[r2SCAN + spin-orbit coupling] CaLaCuSe2S [Cmcm], holes: peak τ-scaled power factor σS²/τ at 300 K under the constraint abs(S) ≥ 100 μV K⁻¹ = 10 ×10¹⁰ W/(m K² s)
[DFT (r2SCAN)] Ca2BiRhO6 [P2_1/c]: me* = 3.30 m0
[mBEEF] BP [P6_3/mmc], under 2 GPa pressure: volume = 9.8 A^3/atom [experiment: BP (F-43m) at ambient pressure: volume 11.77 Å³/atom (diffraction)]
[r2SCAN+rVV10] BiAlSCl4 [I-4]: electron occupation of the 6s subshell per bismuth atom = 1.9, bismuth 6s band centre (filled states only, valence band top at zero) = -9.15 eV, electron occupation of the 6p subshell per bismuth atom = 2.0, electron occupation of the 3p subshell per aluminum atom = 1.5, electron occupation of the 3p subshell per sulfur atom = 4.5, sulfur 3p band centre (filled states only, valence band top at zero) = -1.32 eV
[DFT (r2SCAN)] LaCu7O12 [Im-3], (211) surface, ending in O over LaCu3, from the bulk band edges: surface ionization potential = 4.82 eV
[PET-MAD-S 1.6 (machine-learned potential)] Nb3V2Cr [Cmmm] (remark: without LO-TO splitting): highest Γ-point phonon frequency = 243 cm^-1
[DFT (PBEsol)] FeTe [P6_3/mmc]: E_form = -0.01 eV atom⁻¹
[r2SCAN+U] Pu2ClF6 [Immm]: E_form = -3.76 eV atom⁻¹
[r2SCAN+U] Tl2HgNpI6 [R3]: electron occupation of the 5f subshell per neptunium atom = 3.9, neptunium 5f band centre (filled states only, valence band top at zero) = -1.68 eV, electron occupation of the 5p subshell per iodine atom = 5.2, iodine 5p band centre (filled states only, valence band top at zero) = -1.48 eV
[DFT (r2SCAN)] KRuPb2O6 [P2_1/c], (010)-oriented surface, film thickness 12.5 Å: near-Fermi-level density of states (DOS, window half-width ≈ 0.2 eV) = 0.149 states/eV per atom, spin polarization near the Fermi level = -2.18 %, maximum spin magnetic moment on a single atom = 1.287 Bohr magnetons
[DFT (r2SCAN)] MgNiSn [Pnma]: avg. Bader charge (Mg) = 1.56 e, avg. Bader charge (Ni) = -0.95 e, avg. Bader charge (Sn) = -0.61 e
[r2SCAN with hybrid band edges] Hf0.6Dy0.4O1.8–4H-SiC interface (remark: a learned potential made the glass; 4f levels left out): valence-edge offset (barrier for holes) = 2.373 eV
[r2SCAN+rVV10] C14H15ClN2O [P-1]: electric field gradient Vzz at O = -16.4 ×10²¹ V/m², EFG asymmetry parameter η at the O site = 0.95, magnitude of the O quadrupole coupling constant = 10.2 MHz, highest NQR transition frequency for O = 2.71 MHz, electric field gradient Vzz at Cl = 2.67 ×10²¹ V/m², EFG asymmetry parameter η at the Cl site = 0.61
[PBEsol+DMFT] LuMo2Si2 [I4/mmm]: long-time d-shell moment in the paramagnet (maximum over sites) = 0.197 Bohr magnetons, maximum short-time (τ = 0) d-shell moment = 1.737 Bohr magnetons, quasiparticle mass renormalization = 1.128
[hybrid DFT (HSE06)] La2Ni2Sn [Immm], at the lattice parameters of La2Pd2Sn: calculated energy gap = 0.00 eV
[r2SCAN+rVV10] C3H5N3O4S [P-1]: effective hole mass 7° away from the [1−10] direction = 3.5 m0, effective hole mass 15° away from the [110] direction = 7.1 m0, hole mass 4° off the ab-plane normal = 31 m0
[DFT (r2SCAN)] TaPdPt6 [P4/mmm]: bulk elastic modulus = 265 GPa
[r2SCAN+rVV10] MoTeS4 [P2/m], (100) biaxial strain, ε = +1%: volume = 22.9 A^3/atom
[DFT (r2SCAN)] Y6BiAs2P3 [C2/m]: volume = 24.9 A^3/atom
[optB86b-vdW] beta-As2Te3 [R-3m]: crystallographic density Dx = 6.29 g/cm³ [experiment: As2Te3 (C2/m): density 6 g/cm³ (300 K)]
[r2SCAN + spin-orbit coupling] HfGe2F8 [C2/m], p-type carriers: (PF/τ)_max (300 K) = 21 ×10¹⁰ W/(m K² s), (PF/τ)_max (600 K) = 28 ×10¹⁰ W/(m K² s), (PF/τ)_max (900 K) = 28 ×10¹⁰ W/(m K² s)
[DFT (r2SCAN)] BaMg2RhZn [P4/mmm]: real permittivity ε′ at 633 nm = 5.8, ε2 at 633 nm = 12
[r2SCAN+rVV10] NiPt3O8 [P-3m1], (0001) biaxial strain, ε = +1.5%: me* = 2.00 m0
[r2SCAN+U shifted to the HSE06 gap] MnVCl4 [Imma]: static refractive index n(0) = 1.82, ε∞ = 3.30, optical constant n at 589 nm = 1.85, long-wavelength birefringence = 0.011, birefringence at a wavelength of 589 nm = 0.013, Abbe number Vd = 37
[DFT (r2SCAN)] Pr3Si2O8Cl [C2/c]: avg. Bader charge (Pr) = 2.30 e, avg. Bader charge (Si) = 3.30 e, avg. Bader charge (O) = -1.59 e, avg. Bader charge (Cl) = -0.76 e
[r2SCAN + spin-orbit coupling] Ba3In2WO9 [P-3m1]: electronic band gap at the r2SCAN+SOC level = 2.76 eV
[r2SCAN+U] BaW2O6 [C2/m]: max. phonon frequency = 778 cm^-1, ωLO,max at Γ = 765 cm^-1, mean phonon frequency = 348 cm^-1, Debye characteristic temperature from the first moment of the phonon spectrum = 667 K, maximum phonon gap = 40 cm^-1, E_ZPE = 64.7 meV/atom
[r2SCAN+rVV10] Y4GeSb2As [P2/m]: occupied Sb 5s band center relative to the Fermi level = -8.66 eV, electron occupation of the 5p subshell per antimony atom = 3.8, occupied Sb 5p band center relative to the Fermi level = -1.74 eV, electron occupation of the 4s subshell per arsenic atom = 1.5, occupied As 4s band center relative to the Fermi level = -10.20 eV, electron occupation of the 4p subshell per arsenic atom = 4.0
[hybrid DFT (HSE06)] Tl2CdBr8 [C2/m]: calculated energy gap = 2.28 eV
[r2SCAN+rVV10] NpI3 [Cmcm]: in-plane me* = 19 m0, density-of-states mass of conduction electrons = 6.5 m0, conduction band effective density of states Nc at 300 K = 4.2e+20 cm⁻³, spacing of the two lowest conduction bands in the spin channel of the CBM = 0.00 eV, effective mass of holes = 2.3 m0, in-plane mh* = 1.8 m0
[DFT (r2SCAN)] LaNiSn [Pnma]: volume = 22.4 A^3/atom
[DFT (r2SCAN)] GdNiGeSi [Cmcm]: magnitude of the Ni quadrupole coupling constant = 2.61 MHz, highest NQR transition frequency for Ni = 1.31 MHz, electric field gradient Vzz at Ge = 6.63 ×10²¹ V/m², EFG asymmetry parameter η at the Ge site = 0.35, magnitude of the Ge quadrupole coupling constant = 31.4 MHz, highest NQR transition frequency for Ge = 5.19 MHz